Crystal & Space group & System & Theory & Remark & Result & measured \\
\hline
Cr$_{2}$Mo$_{3}$V$_{7}$ & I4/mmm & - & DFT (r2SCAN) & - & V 3d orbital occupancy per atom 3.9; E$_{F}$-referenced center of mass of the occupied V 3d partial DOS -1.56 eV; Mo 4d orbital occupancy per atom 5.5; E$_{F}$-referenced center of mass of the occupied Mo 4d partial DOS -2.17 eV; Cr 3d orbital occupancy per atom 5.1; E$_{F}$-referenced center of mass of the occupied Cr 3d partial DOS -1.64 eV & - \\
O$_{2}$Te & C2 & (100)-plane biaxial strain: -1.5% & DFT-PBEsol & doubtful: it relaxed to a cell whose proportions differ from the given one's by over 8% & atomic volume 14.9 Å3/atom & unstrained O2Te (P41212): volume = 14.70 Å³/atom (diffraction) \\
Ru2GeP & P21/c & - & DFT (r2SCAN) & - & λ$_{dip}$ (reflectance) 740 nm; minimum reflectance of the dip 44 % & - \\
PbNb3S6 & P63/mcm & - & DFT (r2SCAN) & - & visible light transmission (VLT) through a 10 nm film 42 %; hyperbolic spectral bandwidth Δ(ħω) 0.15 eV; mean interband ε″ (800–2500 nm) 0.99 & - \\
CrCs$_{2}$Cu$_{2}$S$_{4}$ & P4$_{2}$/mcm & - & DFT (r2SCAN) & - & magnitude of C$_{Q}$(Cu) 10.9 MHz; highest pure quadrupole resonance frequency of copper 5.49 MHz; chromium electric field gradient (V$_{zz}$) 0.99 ×10²¹ V/m²; quadrupole asymmetry parameter for chromium 0.00; magnitude of C$_{Q}$(Cr) 3.59 MHz; highest pure quadrupole resonance frequency of chromium 1.80 MHz & - \\
CuF$_{6}$NiZn & P4$_{2}$nm & - & r²SCAN+U & - & energy above the convex hull 21 meV/atom; ρ 4.95 g cm⁻³ & - \\
MgO & Fm$\bar{3}$m & boron substituting for magnesium (B$_{Mg}$) & hybrid DFT (HSE06) & some electrons of B_Mg(-2) may be the host's own; shallow levels aren't counted & minimum stable charge -2 e & - \\
MoO$_{8}$ScSr$_{4}$ & P2/m & - & hybrid DFT (HSE06) & - & largest magnitude of the magnetisation integrated over one Mo-centred atomic sphere 0.50 μB & - \\
non-crystalline Sb$_{0.5}$S$_{0.31}$As$_{0.19}$ & - & - & r²SCAN+rVV10 & a learned potential made the glass & mass density 5.00 g cm⁻³ & - \\
Tl2PtI4 & P4/mmm & - & r²SCAN+rVV10 & - & energy above the convex hull 48 meV/atom; cohesive energy 2.83 eV atom⁻¹; ρ 6.69 g cm⁻³; E$_{form}$ (SOC) -0.380 eV atom⁻¹ & - \\
non-crystalline Hf$_{0.73}$Lu$_{0.16}$Al$_{0.11}$O$_{1.86}$ & - & - & r²SCAN+rVV10 & a learned potential made the glass; this method failed its lab check; its conductivities tend to be low & Allen–Feldman thermal conductivity κ$_{AF}$ at room temperature 0.805 W m⁻¹ K⁻¹; thermal diffusivity κ/(ρc) at room temperature 0.321 mm²/s & - \\
BaCoF$_{6}$ & R$\bar{3}$m & - & PET-OMat-S (machine-learned potential) & - & C$_{44}$ 13.96 GPa; ν (Hill average) 0.333; longitudinal acoustic velocity (polycrystalline average) 3.932 km s⁻¹; transverse elastic wave velocity in the polycrystal 1.967 km s⁻¹; Debye temperature Θ$_{D}$ from the average sound velocity 270.8 K & - \\
BeS(110) contacted by AuSn(0001) & - & - & r²SCAN+rVV10 with HSE06 band edges & this method failed a lab check: a barrier's change between two metals on one substrate & Schottky barrier to the conduction band 1.82 eV; Schottky barrier to the valence band 2.26 eV & - \\
ErYO6Se & I41/a & - & r²SCAN+rVV10 & - & atomic volume 12.3 Å3/atom & - \\
RbEuBeF6 & P21/m & - & r²SCAN shifted to the HSE06 gap & - & optical absorption edge at 1 μm⁻¹ (direct transitions only) 6.21 eV; calculated absorption onset relative to the band gap 0.81 eV; optical absorption edge at 10 μm⁻¹ (direct transitions only) 6.85 eV; direct absorption coefficient at 589 nm 0.00 per μm; maximum theoretical PV efficiency for a 0.5-micrometer-thick absorber (direct absorption only) 0.0 % & - \\
BaNi$_{2}$SbSn & P4/nmm & - & DFT (r2SCAN) & - & spectral reflectance R(λ) at 450 nm 29 %; spectral reflectance R(λ) at 550 nm 34 %; spectral reflectance R(λ) at 633 nm 49 %; spectral reflectance R(λ) at 650 nm 50 % & - \\